Computed values

| Crystal | Space group | System | Theory | Remark | Cell volume per atom [Å³ per atom] | observed |
|---|---|---|---|---|---|---|
| TlIBr$_{2}$ | R$\bar{3}$m | - | r²SCAN+rVV10 | - | 44 | - |
| CuCrTe2 | R-3m | at 6 GPa | GGA-PBEsol | - | 22 | - |
| C$_{6}$H$_{6}$F$_{4}$N$_{2}$O$_{3}$ | P2$_{1}$ | - | r²SCAN+rVV10 | - | 10 | volume = 10.18 Å³/atom (150 K, diffraction) |
| CoNi$_{2}$Pt$_{3}$Cu$_{6}$ | C2/m | - | GGA-PBEsol | - | 12 | - |
| stannite-type Cu$_{2}$CdSiTe$_{4}$ | - | +3% biaxial strain parallel to (110) | HSE | - | 29 | - |
| AgHfO(AsO$_{4}$) | C2/c | - | r²SCAN | - | 14 | - |
| CaAgSb | Pnma | - | r²SCAN | - | 25 | volume = 24.75 Å³/atom (diffraction) |
| BaSnF6 | R-3m | - | r²SCAN-L | - | 15 | - |
| CrCeRb₂O₄ | P3̄m1 | - | r²SCAN+U | - | 16 | - |
| MgNiCo$_{2}$O$_{6}$ | P$\bar{1}$ | - | r²SCAN+U | - | 10 | - |
| W$_{5}$N$_{6}$ | P6$_{3}$/mcm | - | r²SCAN+rVV10 | - | 10 | - |
| Ag$_{2}$SiS$_{3}$ | Cmc2$_{1}$ | - | r²SCAN | - | 21 | - |
| ZnIn$_{2}$Ga$_{2}$ | R$\bar{3}$m | - | r²SCAN | - | 21 | - |
| PbPtBr6 | C2/c | - | r²SCAN+rVV10 | - | 30 | - |
| CaPdSb | Pnma | - | r²SCAN+rVV10 | - | 22 | - |
| Cd$_{2}$Hg$_{2}$SeTe$_{3}$ | R3m | - | PET-OMAD-S (machine-learned potential) | - | 33 | - |
| RbLi₃S₂ | C2/m | - | r²SCAN | - | 21 | - |
| CaPdZnGa$_{2}$ | I$\bar{4}$m2 | - | r²SCAN | - | 19 | - |
| MgV2P2O10 | C2/m | +2% uniaxial strain along [010] | PET-OMat-S (machine-learned potential) | - | 12 | - |
| sodium monouranate | P2/m | - | r²SCAN+rVV10 | - | 15 | Na2UO4 (Pccn): volume = 14.49 Å³/atom (diffraction) |
| Ti$_{2}$Fe$_{2}$Ir$_{2}$ZnSi | R$\bar{3}$m | - | r²SCAN | - | 13 | - |
| Hg$_{7}$Cu | Fmmm | - | HSE12s | - | 23 | - |
| AuZnAl$_{4}$ | I4$_{1}$/amd | - | LDA | - | 17 | - |
| MgHg$_{4}$S$_{4}$Se | R3m | +0.8% biaxial strain parallel to (0001) | CHGNet 0.3.0 (machine-learned potential) | - | 27 | - |
| HfSnWSe$_{6}$ | P2$_{1}$/m | - | r²SCAN+rVV10 | - | 24 | - |
| Sc$_{2}$PtAuGe$_{2}$ | P3m1 | - | r²SCAN | - | 18 | - |
| Rh$_{6}$Sn$_{3}$B$_{2}$Bi$_{2}$ | P$\bar{6}$2m | - | r²SCAN | - | 17 | - |
| BaSr6Au3 | P21/m | - | r²SCAN | - | 42 | - |
| CoNiZnSi | F$\bar{4}$3m | - | HSE | doubtful | 11 | - |
| Cu$_{3}$MgMn$_{4}$O$_{12}$ | Im$\bar{3}$ | - | r²SCAN+U | - | 9 | - |
| beta-disodium diuranate | - | - | r²SCAN+rVV10 | - | 14 | - |
| molybdenum(IV) selenide | C2/m | P = 2 GPa | LDA | - | 19 | - |